Computed values

With AMSET without the carriers' screening of phonons (r2SCAN's bands fitted to HSE06's, with spin-orbit coupling), we obtain for N₃Sc₂Y (#164) a fraction of electron scattering due to polar phonons in the pure crystal at 900 K of 98 %, a ratio of the maximum n-type power factor along the best axis to the worst-axis power factor at the same carrier concentration (AMSET, 900 K) of 1.0, an AMSET power factor at 900 K and optimal electron doping along the most favourable axis of 23.4 μW/(cm K²), an electrical conductivity at an electron concentration of 10¹⁹ cm⁻³ and 900 K (AMSET) of 66 S/cm and a μn from AMSET at 900 K and 10¹⁹ electrons/cm³ of 41 cm² V⁻¹ s⁻¹.

Calculations on Fe₂NTa₄ (#227) with r²SCAN yield an elastic tensor component C11 of 433 GPa, an elastic tensor component C12 of 145 GPa and an elastic tensor component C44 of 127 GPa.

With r²SCAN, we obtain for B₂InNb₄S (#187) an interband ε2 averaged over 800–2500 nm of 29.

With r2SCAN+U, we obtain for Mg₂NiO₆W (#146) a constant-volume specific heat (Cv, 298 K) of 0.478 kJ/(kg K).

With r²SCAN, we obtain for BaMg₉Zn₂ (#141) a real permittivity ε′ at 633 nm of -22 and a dielectric loss factor ε″ at 633 nm wavelength of 22.

With HSE06 with spin–orbit coupling, we obtain for free holes in AgNO₃ (silver nitrate) (#160) a Seebeck coefficient (1e+18 cm⁻³ doping, 300 K) of 734 μV/K, a Seebeck coefficient (1e+19 cm⁻³ doping, 300 K) of 536 μV/K, a Seebeck coefficient (1e+20 cm⁻³ doping, 300 K) of 339 μV/K and a Seebeck coefficient (1e+21 cm⁻³ doping, 300 K) of 155 μV/K.

Calculations on Si(100) covered by ZnAl₂O₄(100), lattice match 2 with r2SCAN+rVV10 yield an interfacial work of separation of 2.53 J/m2, a shortest film–substrate distance of 1.69 Å and an interface dipole of 0.872 eV.

With r2SCAN+rVV10, we obtain for amorphous In₀.₆Ge₀.₂₆Sn₀.₁₄O₁.₇ (remark: a learned potential made the glass; this method failed its lab check; its conductivities tend to be low) an AF thermal conductivity at 300 K of 0.754 W/(m·K) and a thermal diffusivity α at 300 K of 0.307 mm²/s.

With r²SCAN, we obtain for Ce₂Ge₃Li₂ (#63) a cell volume per atom of 21 A^3/atom. Experiment gives it a volume of 20.88 Å³/atom (200 K, diffraction).

Calculations on ScOI (scandium oxyiodide) (#12) (-1% biaxial strain in the (100) plane) with PET-MAD-S 1.6+D3(BJ) (machine-learned potential) yield a cell volume per atom of 22 A^3/atom.

Calculations on the GaAs(110)/orthorhombic BaTiO₃(010) heterojunction, lattice match 3 with r2SCAN+rVV10 with HSE06 band edges yield an Ev(GaAs) - Ev(BaTiO₃) of 2.26 eV and an Ec(GaAs) - Ec(BaTiO₃) of 0.0497 eV.

Calculations on interstitial Zn in LuBiO4 (P4/nbm) with the study of a defect (r2SCAN, against HSE06's band edges) yield a formation energy of the defect with the Fermi level at mid-gap, under growth conditions that favour it of 0.67 eV and a formation energy of the interstitial with the Fermi level at midgap, referenced to the pure element of -2.42 eV.

With r²SCAN, we obtain for CaLa₂Pd₂ (#127) a wavelength at the reflectance minimum of 390 nm and a R at the reflectance dip of 38 %.

With r2SCAN+rVV10, we obtain for K₃Mg₂PaSe₆ (#12) a density of states effective mass for electrons of 26 m0, a 300 K effective density of conduction-band states NC of 3.4e+21 cm^-3, an energy of the next conduction band above the lowest one of 0.16 eV, an effective mass of holes of 1.3 m0, a mh* (DOS) of 2.8 m0 and a Nv at 300 K of 1.2e+20 cm^-3.

With r2SCAN+rVV10, we obtain for Rb2CdGeI6 (R-3) a principal component of the electric field gradient at the rubidium site of 1.68 ×10²¹ V/m², an asymmetry parameter of the electric field gradient at Rb of 0.00, a size of the Rb NMR quadrupolar coupling CQ of 5.42 MHz, a highest NQR transition frequency for Rb of 2.71 MHz, a principal component of the electric field gradient at the cadmium site of 0.86 ×10²¹ V/m² and an asymmetry parameter of the electric field gradient at Cd of 0.00.

With r²SCAN, we obtain for CdLi₃Si (#63) a Fermi-level density of states of 0.17 per eV per atom.